DFT results

Crystal & Symmetry & Functional & Result & experiment \\
\hline
Ti-Pd-Pb compound TiPdPb & P$\bar{4}$ & r²SCAN & modulus of elasticity in shear 37 GPa; elastic modulus 101 GPa & - \\
sodium calcium antimonide NaCaSb & F$\bar{4}$3m & r²SCAN & modulus of elasticity in shear 19 GPa; elastic modulus 46 GPa & - \\
manganese titanium sulfide MnTi$_3$S$_6$ & P$\bar{3}$1c & r²SCAN & modulus of elasticity in shear 44.3 GPa; elastic modulus 106 GPa; transverse contraction ratio 0.19; calculated density 3.54 g/cm3; bulk modulus under hydrostatic loading 55.4 GPa; A$_U$ 0.37 & - \\
copper manganese aluminum telluride Cu$_6$Mn$_{13}$Al$_5$Te$_{24}$ & C222 & r²SCAN+rVV10 & modulus of elasticity in shear 15 GPa; elastic modulus 41 GPa & - \\
cerium chromium boride CeCrB$_4$ & Pbam & r²SCAN & modulus of elasticity in shear 196 GPa; elastic modulus 442 GPa; transverse contraction ratio 0.13; calculated density 6.35 g/cm3; bulk modulus under hydrostatic loading 197 GPa; A$_U$ 0.18 & - \\
trinickel phosphide & Cmcm & r²SCAN & modulus of elasticity in shear 76.8 GPa; elastic modulus 206 GPa; transverse contraction ratio 0.34; calculated density 8.01 g/cm3; bulk modulus under hydrostatic loading 219 GPa; A$_U$ 0.27 & Ni3P (Fe3P type, I-4): density 7.7 g/cm³ (298 K); Ni3P (I-4): bulk modulus 195 GPa (295 K, synchrotron XRD in a diamond anvil cell with neon) \\
titanium chromium germanide TiCrGe & Pnma & r²SCAN & modulus of elasticity in shear 79 GPa; elastic modulus 194 GPa & - \\
strontium iridium oxide Sr$_2$Ir$_2$O$_7$ & Fd$\bar{3}$m & r²SCAN & modulus of elasticity in shear 83 GPa; elastic modulus 215 GPa & - \\